Simulation summary

| Formula | Space group | System | Theory | Softest optical mode frequency at the Γ point (r2SCAN, negative for an unstable mode) [cm^-1] | Maximum Γ-point phonon frequency ω_max (r²SCAN, no non-analytic term correction) [cm^-1] | Lowest phonon frequency at cell-doubling wave vectors from r2SCAN (negative values denote imaginary modes) [cm^-1] | Frequency of the leading phonon instability in r²SCAN (negative, 0 if no mode is unstable) [cm^-1] | max. phonon freq. (r2SCAN) [cm^-1] | Average phonon frequency ⟨ω⟩ calculated with r2SCAN [cm^-1] | experimental value |
|---|---|---|---|---|---|---|---|---|---|---|
| CsCl-type thorium monoselenide | - | - | r2SCAN, harmonic | 129 | 129 | 70 | 0 | 154 | 116 | - |
| Cs2Rb3AgSb2 | R-3m, no. 166 | element: Rb | r2SCAN+rVV10, harmonic | 35 | 184 | 15 | 0 | 192 | 66 | - |
| Tl4(OH)Cl3 | P1, no. 1 | - | r2SCAN, harmonic | 13 | 3768 | 4 | 0 | 3769 | 259 | - |
| rock-salt lithium fluoride | - | - | r2SCAN, harmonic | 319 | 319 | 221 | 0 | 659 | 336 | highest zone-centre phonon = 305.2 cm⁻¹ |